DFT results

SnAl2Sr3Si in Imm2 | r2SCAN | bulk modulus 42 GPa
Na3As-type Na3P | r2SCAN | bulk modulus 27 GPa [experiment: bulk modulus 26.5 GPa (hexagonal Na3As-type, powder, 300 K, XRD pressure-volume data)]
MgCdZnSe3 in R3m | SevenNet-l3i5+D3(BJ) (machine-learned potential) | bulk modulus 51 GPa
ZnTl2GeTe4 in I-42m | r²SCAN+rVV10 | bulk modulus 29 GPa
Tl3BaCdTa3O14 in R-3m | PBEsol | bulk modulus 144 GPa
ordered Zn0.5Hg0.5SnAs2 in I-4 | PBEsol | bulk modulus 58 GPa
VNiMg14O16 in P4/mmm | r²SCAN+U | bulk modulus 171 GPa
Ag2CoSc3 in Cmmm | r2SCAN | bulk modulus 91 GPa
Zr2Mo3Mn in R-3m | r2SCAN | bulk modulus 168 GPa
Zn4NiMg5 in P4/mmm | r2SCAN | bulk modulus 64 GPa
NiAsO3 in P1 | r²SCAN+U | bulk modulus 100 GPa
SnCdRb2Te4 in I-42m | r²SCAN+rVV10 | bulk modulus 20 GPa
AlTi in P-6m2 | PET-OMAD-S (machine-learned potential) | bulk modulus 87 GPa [experiment: AlTi (γ, P4/mmm): bulk modulus 111 GPa]
Al3Zn3Zr2 in Pmmm | r2SCAN | bulk modulus 111 GPa
TaCu3S3Te in R3m | r2SCAN | bulk modulus 42 GPa
Pd3Si in Pm-3m, on the lattice of Ni3Si | PBEsol | bulk modulus 763 GPa
Sn2Al3RuTi3 in P-62m | MACE-MPA-0 (machine-learned potential) | bulk modulus 102 GPa
BiIn2Te in R-3m | r²SCAN+rVV10 | bulk modulus 51 GPa
PdPr2Si3 in P6/mmm | r2SCAN | bulk modulus 101 GPa
MnLiNa2As2 in Ibam | r2SCAN | bulk modulus 35 GPa
ZrTaCo4 in F-43m | r2SCAN | bulk modulus 199 GPa
HfSnO4 in Cmmm | r²SCAN+rVV10 | bulk modulus 221 GPa
thortveitite-type Mg2As2O7 | r2SCAN | bulk modulus 116 GPa
CuV3(PO4)4 in Pm | r²SCAN+U | bulk modulus 57 GPa
InAg6Mg5 in Immm | r2SCAN | bulk modulus 74 GPa
Zn2Ca2SrSi2 in R-3m | r²SCAN+rVV10 | bulk modulus 41 GPa
IrFeCaP2 in I-4m2 | PBEsol | bulk modulus 137 GPa
PdNiO2 in Pmna | r²SCAN+U | bulk modulus 166 GPa
ordered Ta0.5Nb1.5Sn in Amm2 | PET-OMat-S (machine-learned potential) | bulk modulus 151 GPa
Ni4Mg2C in I41/amd | PBEsol | bulk modulus 146 GPa
SrMg5In2 in Immm | PET-OMat-S (machine-learned potential) (remark: doubtful: it relaxed to a cell whose proportions differ from the given one's by over 8%) | bulk modulus 31 GPa
Zn6Pt3Ba2 in P-62m | r2SCAN | bulk modulus 59 GPa